Calculated properties

- non-crystalline Al–B–O (32 at.% Al, 8 at.% B and 60 at.% O): r²SCAN+rVV10 (remark: a learned potential made the glass) κ_min (Cahill-Pohl, 300 K) 1.5 W/m-K, Cahill-Pohl minimum thermal conductivity at high temperature 2.0 W/m-K, longitudinal sound velocity 8.02 km/s, transverse elastic wave velocity 4.43 km/s
- trigonal YCuS2 [#156]: DFT-r2SCAN cell volume per atom 20.2 Å³ per atom; vs lab value: YCuS2 (Pnma): volume = 21.06 Å³/atom (diffraction)
- Mg4VO5 [Immm], temperature: 300: Boltzmann equation in PET-OMat, on a structure that the potential relaxed and DFT didn't isotropic average of the lattice thermal conductivity κl at 300 K from MLP-based BTE calculations 22.97 W/m-K, lattice contribution to the thermal conductivity at 300 K, maximum over all directions (Boltzmann transport, machine-learnt potential) 29.05 W/m-K, lattice thermal conductivity along the least conductive direction at 300 K (BTE, machine-learned potential) 18.41 W/m-K, ratio of κL along the most conductive direction to that along the least conductive at 300 K (Boltzmann transport, ML interatomic potential) 1.58, mean phonon thermal conductivity κph at 300 K for isotopically pure material (Boltzmann transport, machine-learned force field) 24.04 W/m-K, MLIP-predicted mean relative line width of the phonon modes at 300 K from the Peierls-Boltzmann equation 1.01 %
- trigonal W2MoS6 [#156]: r²SCAN and r²SCAN+rVV10 largest linear electro-optic coefficient 0.06 pm/V, largest product of the cubed refractive index and the Pockels coefficient 2.18 pm/V, maximum n³r/ε with ε along the applied field 0.25 pm/V
- tetragonal Sc4PdPt3 [#123]: DFT-r2SCAN mean atoms-in-molecules (AIM) basin volume for Sc 10.2 Å3, mean atoms-in-molecules (AIM) basin volume for Pd 22.9 Å3, mean atoms-in-molecules (AIM) basin volume for Pt 26.0 Å3
- orthorhombic C7H10S2 [#43]: r²SCAN+rVV10 calculated Eg (direct) 3.79 eV
- HfFe5 [F-43m]: OFR2 density of electronic states g(E) within roughly 0.2 eV on either side of the Fermi level 0.592 states/eV per atom, DOS spin polarization near EF -14.52 %, largest atomic spin magnetic moment 2.946 μB
- Cd3Sn2Te5 [C2/m]: DFT (LDA) formation energy per atom -0.26 eV per atom
- Na15Sn4 [I-43d]: DFT-r2SCAN 11 component of the elastic stiffness tensor in Voigt notation 24.4 GPa, 12 component of the elastic stiffness tensor in Voigt notation 12.1 GPa, 44 component of the elastic stiffness tensor in Voigt notation 11.3 GPa
- Ca2Co2SiC [Immm]: DFT-r2SCAN average Bader charge of Ca 1.39 e, average Bader charge of Co -0.52 e, average Bader charge of Si -0.40 e, average Bader charge of C -1.34 e
- La5NiGe2 [Pbam]: DFT-r2SCAN interband contribution to ε2 at 0.5 eV 50, interband contribution to ε2 at 0.75 eV 41, interband contribution to ε2 at 1 eV 33, interband contribution to ε2 at 1.25 eV 27, interband contribution to ε2 at 1.5 eV 26, interband contribution to ε2 at 2 eV 18
- hexagonal PuAgCd [#187]: DFT-r2SCAN net spin moment 0.00 Bohr magnetons per atom
- L-antimony(III) oxide fluoride, Cl dopant on an O site: DFT-HSE06 (remark: further charges may be stable) ε(+/−) − Ev 3.04 eV, Ec − ε(+/−) 1.15 eV
- Ba8Au3 [R-3]: DFT-r2SCAN 15 component of the elastic stiffness tensor in Voigt notation -0.4 GPa
- tetragonal ordered Sn0.5Ge0.5O2 [#109], Sb dopant on a Sn site: r²SCAN with HSE06 band edges (remark: further charges may be stable) ε(+/0) − Ev 3.04 eV, Ec − ε(+/0) 0.01 eV
- orthorhombic CaHf3O7 [#63]: DFT-HSE06 calculated VBM–CBM gap 5.52 eV
- orthorhombic Ba5Sb9 [#43]: r²SCAN+rVV10 density of states at the Fermi level 0.30 per eV per atom
- monoclinic Na2Y2NpSe6 [#12]: r²SCAN+rVV10 average Bader charge of Na 0.86 e, average Bader charge of Y 1.96 e, average Bader charge of Np 1.91 e, average Bader charge of Se -1.26 e
- AgAuO2 [P21/c]: DFT-r2SCAN Vzz(Ag) -17.8 ×10²¹ V/m², (Vxx − Vyy)/Vzz at the Ag site 0.52, Vzz(O) -13.0 ×10²¹ V/m², (Vxx − Vyy)/Vzz at the O site 0.49, unsigned quadrupole coupling constant (QCC) of O 8.03 MHz, max. NQR freq. (O) 2.31 MHz
- rhombohedral Pb2Hg2Zn3Te7 [#160]: DFT-HSE06 mass per unit volume 6.353 g/cc, average nearest-neighbor distance 2.799 Å, lattice parameter a 4.508 Å, lattice constant c 84.86 Å, mean Pb-site bond distance (CN = 4) 3.153 Å
- monoclinic InGa3NAs3 [#6]: SevenNet-0 (machine-learned potential) lowest ω_opt(Γ) (< 0 if imaginary) 35.92 cm^-1
- triclinic C6H16GeI2P2 [#2]: r²SCAN+rVV10 shifted to the HSE06 gap direct absorption onset at α = 1 μm⁻¹ 3.77 eV, calculated E_onset − Eg 0.21 eV, direct absorption onset at α = 10 μm⁻¹ 3.88 eV, α at 589 nm (direct transitions only) 0.00 per μm, ideal PCE at 0.5 μm absorber thickness (direct transitions only) 0.5 %
- Na2Mn3PuS6 [C2/m]: DFT-r2SCAN electron effective mass me* at 18° from the (001) normal 5.0 m0, electron m* at 18° relative to the a axis 8.5 m0, electron effective mass me* along the b direction 27 m0
- orthorhombic ordered Sc3.5Ga1.5N [#65]: DFT-r2SCAN NN Sc–N separation 2.14 Å, NN Sc–Ga separation 2.92 Å